First-principles data

We ran PBEsol0 on TiPtSi (space group F-43m) and found that its computed bandgap energy is 2.50 eV.

We ran VASP (PBEsol with hybrid band edges) on ZnTe:P (10% CdTe, [P] = 10^18.8 cm⁻³, growth temperature 1000 °C, anion share 0.1) and found that its base-10 logarithm of the hole concentration per cm³ is 18.77, its log10 of the compensating charge density in cm⁻³ is 17.66 and its dopant chemical potential relative to saturation is -0.317 eV.

We ran GGA-PBEsol on AlB2P3 (space group I-4m2) and found that its volume per atom is 14.2 Å3/atom.

As measured, Li2MgGeO4 (orthorhombic Pmn2_1, Pmn21) has a band gap of 5.47 eV (powder, 300 K, diffuse reflectance spectroscopy). When lithium magnesium germanate (space group Imma) is calculated with HSE, the computed bandgap energy is 5.36 eV.

We ran GGA-PBEsol on MoRu2Al (space group P4/mmm) and found that its bulk modulus K is 265 GPa.

Experimentally, VFe (Pm-3m) has a bulk modulus of 176 GPa (ultrasonic pulse-echo). When B2 VFe is calculated with GGA-PBE, the bulk modulus K is 197 GPa.

When CaCu (space group Cmcm) is calculated with r²SCAN, the smallest principal value of the phonon-limited resistivity tensor at 300 K is 5.83 μΩ·cm, the resistivity anisotropy ρ_max/ρ_min is 2.75, the electrical resistivity due to phonon scattering at 77 K, calculated with Ziman's formula and the r2SCAN functional is 1.71 μΩ·cm, the r2SCAN relative temperature coefficient of the electron-phonon resistivity, d(ln ρ)/dT, at 300 K is 0.35 % per K, the Drude mean free time of electrons at 300 K from the r2SCAN functional is 20.9 fs and the unscreened plasma frequency ω_p from the r²SCAN functional is 4.99 eV.

We ran r²SCAN on Cs3I2Cl3 (space group P4/mmm) and found that its net spin moment is 0.00 μB/atom.